According to r2SCAN, TlCu2VO4 [P-421c] has a volume of 16.0 Å³ per atom.
According to SevenNet-0+D3(BJ) (machine-learned potential), ScPb2TaO6 [Amm2] (+1.5% biaxial strain in the (100) plane) has a volume of 14.1 Å³ per atom.
At the PBEsol level, antifluorite dirubidium sulfide (at 2 GPa) shows a volume of 34.3 Å³ per atom. Experimentally, Rb2S (Fm-3m) at ambient pressure has a volume of 37.31 Å³/atom (diffraction).
According to MEAM (force field), Pb [Fm-3m] (at 2 GPa) has a volume of 29.1 Å³ per atom. Measurements on Pb (Fm-3m) at ambient pressure find a volume of 30.32 Å³/atom (diffraction).
At the r2SCAN+U level, RbCuCoF₇ (rubidium copper cobalt fluoride) [Pm] shows a volume of 13.5 Å³ per atom.
At the PBEsol level, C15 V₂Ta (at 4 GPa) shows a volume of 14.3 Å³ per atom. As measured, V2Ta (Fd-3m) at ambient pressure has a volume of 15.29 Å³/atom (diffraction).
At the PBE level, CuSi₂P₃ [Imm2] shows a volume of 18.2 Å³ per atom.
At the r2SCAN level, intermetallic LaZn₃Al [I4̄m2] shows a volume of 19.6 Å³ per atom.